DFT results

LiHgPS4 (I-4, tetragonal) | r2SCAN+rVV10 | formation energy -0.57 eV/atom
Ti4In3 (P6/mmm, hexagonal) | rMS-RPBEl | formation energy -0.06 eV/atom
MoPd6Pt2 (C2/m) | DFT-r2SCAN | formation energy -0.14 eV/atom
Sr2BN2F (Pnma, orthorhombic) | DFT-r2SCAN | formation energy -2.00 eV/atom
ScZrGa (P4/nmm) | DFT-r2SCAN | formation energy -0.43 eV/atom
GaRhF6 (R-3, rhombohedral) | DFT-r2SCAN | formation energy -2.33 eV/atom
A15 vanadium-gallium (Pm-3n, cubic) | vdW-DF3-opt2 | formation energy -0.17 eV/atom
Tb4ZrAl15 (R-3m) | DFT-r2SCAN | formation energy -0.46 eV/atom
Ba3WInP4 (P2_1/m, monoclinic) | DFT-r2SCAN | formation energy -0.90 eV/atom
CsCrV2O7 (P2/c, monoclinic) | r2SCAN+U | formation energy -2.39 eV/atom
Pb6HgSTe6 (R3m, rhombohedral) | DFT-r2SCAN | formation energy -0.45 eV/atom
Pb2Hg4SSe5 (P3m1, trigonal) | SCAN (remark: doubtful: it includes the strain energy of another functional's geometry) | formation energy -0.25 eV/atom
Rb4TlBr5 (I4/m, tetragonal) | r2SCAN+rVV10 | formation energy -1.77 eV/atom
Na2InNbO4 (I-42m, tetragonal) | DFT-HSE06 (remark: doubtful: it relaxed to a cell whose proportions differ from the given one's by over 8%) | formation energy -2.01 eV/atom
Rb3Sb2Br9 (P-3m1, trigonal) | rev-vdW-DF2 | formation energy -1.16 eV/atom
alpha-tungsten carbide | DFT-r2SCAN | formation energy -0.18 eV/atom; vs experiment: formation enthalpy = -40.1 kJ/mol, or -0.208 eV per atom (at 298 K, by combustion calorimetry)
thallium arsenic selenide (R3m, rhombohedral) | r2SCAN+rVV10 | formation energy -0.37 eV/atom
C2H6ClNO4S2 (P2_1/c, monoclinic) | r2SCAN+rVV10 | formation energy -0.48 eV/atom
ZrS2Br2 (C2/m, monoclinic) | r2SCAN+D3(BJ) | formation energy -1.54 eV/atom
Ti4Fe3Rh (P4/mmm, tetragonal) | DFT-r2SCAN | formation energy -0.39 eV/atom
Lu2NiO5 (Pnma, orthorhombic) | r2SCAN+U | formation energy -2.64 eV/atom
Ti0.25V0.75Au4 (I4/m, tetragonal), random mixed crystal | DFT-r2SCAN | formation energy -0.14 eV/atom
CoGa3 (P4_2/mnm, tetragonal) | r2SCAN+rVV10 | formation energy -0.20 eV/atom; vs experiment: formation enthalpy = -118 kJ/mol (by high-temperature direct synthesis calorimetry)
Y3SnS2 (Immm) | DFT-r2SCAN | formation energy -1.77 eV/atom